First-principles data

Zn3V2O8 (Cmce)
functional: DFT (r2SCAN)
theoretical density at a temperature of 300 K: 4.85 g/cm^3
static bulk modulus: 130 GPa
modulus of hydrostatic compression at a temperature of 0 K: 127 GPa
modulus of hydrostatic compression at a temperature of 300 K: 123 GPa
heat capacity at constant pressure (T = 300 K): 250 J/(mol K)
gravimetric heat capacity (T = 300 K): 0.585 J/g·K
experiment: density 5000 kg/m³, bulk modulus 115 GPa (powder, high-pressure XRD to 15 GPa)

orthorhombic Ba2CuO3 (Immm)
functional: DFT (r2SCAN)
theoretical density at a temperature of 300 K: 6.19 g/cm^3
static bulk modulus: 91 GPa
modulus of hydrostatic compression at a temperature of 0 K: 89 GPa
modulus of hydrostatic compression at a temperature of 300 K: 86 GPa
heat capacity at constant pressure (T = 300 K): 135.6 J/(mol K)
gravimetric heat capacity (T = 300 K): 0.351 J/g·K